Computed values

At the r2SCAN level, orthorhombic Ca8Pd3Pt2 [Cmmm, No. 65] shows an average Bader volume per Ca atom of 16.0 Å3, an average Bader volume per Pd atom of 38.4 Å3 and an average Bader volume per Pt atom of 48.2 Å3. According to r2SCAN+U, spinel MnO2 has an average volume per atom of 10.9 Å3/atom. When MnO2 (P42/mnm) is measured, the volume is 9.25 Å³/atom (diffraction). At the r2SCAN+U level, tetragonal Ba3FeSbO7 [I4mm, No. 107] (for T = 300 K) shows a lattice heat conductivity of 5.2 W/(m·K), a κ_L (isotopically pure) of 5.2 W/(m·K), a κ_L at 100 nm grain size of 3.5 W/(m·K), a phonon thermal diffusivity D_ph of 2.3 mm²/s, a constant-volume volumetric heat capacity ρc_v of 2.29 MJ/(m³ K) and a mode-heat-capacity-weighted average anharmonic linewidth as a percentage of frequency of 2.5. At the r2SCAN level, tetragonal IrCuGa4 [I41/amd, No. 141] shows an absorption cross section per unit volume of a small sphere in water from 400 to 700 nm of 20 μm²/μm³ and an absorption cross section per unit volume of a small sphere in water from 700 to 1350 nm of 2.4 μm²/μm³.